Simulation summary

Li5Sb4 (space group I4/mmm) by r2SCAN+rVV10 => solar-weighted absorptance of a planar surface 27 %, localized surface plasmon resonance quality factor −ε1/ε2 at 555 nm 5.22, R at 555 nm 70 %, difference in reflectivity between polarization directions at a wavelength of 555 nm 74 points
HfNCl (space group R-3m) by r2SCAN+rVV10 => computed band gap 2.48 eV [expt.: band gap = 3.5 eV (β, indirect, approximate)]
Th2Ni2In (201) surface (space group P4/mbm) by PET-MAD, on a structure that it relaxed and DFT didn't => N adsorption energy from a machine-learned potential (structure relaxed with the same potential) -2.13 eV
β-Ag2CdI4 (space group I-42m) by r2SCAN meta-GGA => electronic dielectric constant 4.50
Bi2TaSbO8 (space group P-1) by HSE06 hybrid DFT => computed Eg^dir 4.20 eV, computed band gap in the presence of spin-orbit coupling 3.78 eV, mass density 8.59 g/cc, formation energy with respect to competing phases 2 meV atom⁻¹
KNaCdTe2 (space group P3m1) by r2SCAN meta-GGA => mass density 4.14 g/cc, formation energy with respect to competing phases 18 meV atom⁻¹, cohesive energy 2.47 eV atom⁻¹
YPaPt4 (space group I4mm) by r2SCAN meta-GGA => atomic volume 19.5 Å3/atom
NaPb5 (space group Cmmm) by r2SCAN meta-GGA => heat of formation -0.10 eV atom⁻¹
Mn2FeO6 (space group P1), element: Fe by PBEsol+U+V (U and V by linear response) => maximum atomic moment m_max within PBEsol+U+V 3.82 Bohr magnetons
Ca3La(BO3)3 (space group Ama2) by DFT (PBEsol) => mass density 3.59 g/cc
Cd2CoFeO6 (space group P-1) by r2SCAN+U => net spin moment 0.70 μB per atom
HfGeTe4 (space group P-3m1) by r2SCAN+rVV10 => heat of formation -0.44 eV atom⁻¹
K2MnPdCl6 (space group P4/m) by r2SCAN+U => atomic volume 24.4 Å3/atom
LaGa2 (space group P6/mmm) by PET-OMAD-S (machine-learned potential) => bulk modulus B0 67 GPa
HfSnSe4 (space group C2/m) by optB86b-vdW (remark: doubtful: it includes the strain energy of another functional's geometry) => heat of formation -0.81 eV atom⁻¹
hexagonal MgB2 (0001) surface by r2SCAN meta-GGA => WF 3.61 eV
KBiP2S6 (space group P21) by r2SCAN+rVV10 => mass density 3.49 g/cc, formation energy with respect to competing phases -24 meV atom⁻¹, cohesive energy 3.54 eV atom⁻¹
LuTeI (space group Pmmn) by derived from a calculation of effective masses (r2SCAN on HSE06+D3's structure, without spin-orbit coupling) => ⟨mh*⟩ parallel to the layers (r²SCAN) 0.32 m0
GaTaO4 (space group P2/c), temperature: 300 by Boltzmann equation in PET-MAD, on a structure that the potential relaxed and DFT didn't => directionally averaged lattice contribution to the thermal conductivity at room temperature (MLFF + BTE) 9.71 W m⁻¹ K⁻¹, lattice thermal conductivity along the most conductive direction at room temperature from the Boltzmann transport equation with a machine-learned potential 12.36 W m⁻¹ K⁻¹, min. principal κL (300 K, BTE, MLIP) 7.22 W m⁻¹ K⁻¹, κL,max/κL,min at room temperature (MLIP, BTE) 1.71, Tr(κL)/3 of the isotope-pure crystal at room temperature from the phonon Boltzmann equation with an ML interatomic potential 9.74 W m⁻¹ K⁻¹, mean ratio of phonon linewidth to phonon frequency at room temperature from the Boltzmann equation with MLIP force constants 1.8 %
WOI3 (space group P4_2/mnm) by r2SCAN+U+rVV10 => largest atom-resolved magnetic moment 0.48 Bohr magnetons, saturation magnetic polarisation Js 0.00 T, FM stabilisation energy against the most favourable competing order -2 meV per magnetic atom
NaInGeTe4 (space group I-4) by r2SCAN+rVV10 => mass density 4.91 g/cc, formation energy with respect to competing phases 32 meV atom⁻¹, cohesive energy 2.97 eV atom⁻¹
SnGe2 (space group Imma) by DFT (PBE) => computed band gap 0.00 eV
chalcopyrite CaGeN2 by PBEsol, quasi-harmonic to first order => PBEsol coefficient of linear thermal expansion (CLTE) at room temperature, averaged over the three axes 7.1 ppm/K, average linear thermal expansion coefficient from 300 to 1000 K calculated with PBEsol 8.5 ppm/K, Grüneisen γ (PBEsol, 300 K) 0.91, PBEsol thermal pressure coefficient at room temperature 2.15 MPa/K
Y2PtAg (space group Pmc21) by r2SCAN meta-GGA => width of the hyperbolic energy window 0.00 eV, CIELAB chroma C*ab 7, L* value 75, CIELAB red–green component 4, CIE b* 6, lowest principal plasma energy 2.84 eV
TiAl3-type InPd3 by DFT (PBEsol) => atomic volume 15.6 Å3/atom
Mo4Ni3Al5B4 (space group Pmm2) by r2SCAN meta-GGA => net spin moment 0.00 μB per atom
ReW3S4Se4 (space group R3m) by rev-vdW-DF2 (remark: doubtful) => density of states N(E) averaged over approximately EF ± 0.4 eV 0.290 states/eV per atom
Zr2Ag (space group I4/mmm) by PET-OMat-S (machine-learned potential) => atomic volume 21.5 Å3/atom [expt.: volume = 21.08 Å³/atom (diffraction)]
CaMgIn4Sn2 (space group P4/mmm) by r2SCAN meta-GGA => net spin moment 0.00 μB per atom
Hf2SnO6 (space group Pnnm) by an optimally tuned hybrid with spin-orbit coupling => computed band gap 5.56 eV
CsTbS2 (space group C2/c) by r2SCAN meta-GGA (remark: 4f moments left out) => net spin moment 0.00 μB per atom
MgBeSi2N4 (space group Pc) by DFT (PBE) => modulus of elasticity in shear 123 GPa, elastic modulus (E) 301 GPa